Simulation summary

DFT (r2SCAN) run on Co2AuAl4 [#44] finished: bulk modulus = 147 GPa
r2SCAN+rVV10 with HSE06 band edges run on Pb(111) in contact with rutile-structured SnO2(100) finished: electron barrier = -0.77 eV
r2SCAN + spin-orbit coupling run on MgMnRu2 [P4/mmm] finished: orbital moments (spins along c, Mn) = 0.021 μB
LAK run on Ca3Ag2AsP3 [#8] (remark: doubtful: it includes the strain energy of another functional's geometry) finished: formation energy = -0.7 eV per atom
hybrid DFT (HSE06) run on FeSi2 [#64], -3% (100) biaxial strain finished: volume = 12 Å³ per atom [experiment: unstrained FeSi2 (Cmce): volume 12.54 Å³/atom (diffraction)]
DFT (r2SCAN) run on NiPd6Cu2 [Fmmm] finished: states at the Fermi level per eV per atom of its element (Ni 3d) = 1.18, states at the Fermi level per eV per atom of its element (Pd 4d) = 0.55, states at the Fermi level per eV per atom of its element (Cu 3d) = 0.22
DFT (r2SCAN) run on Ba7AgAu4 [Cm] finished: resistivity times mean free path along worst axis = 59.5 ×10⁻¹⁶ Ω m²
hybrid DFT (HSE06) run on K2CsOBr [#123] finished: calculated band gap = 1.6 eV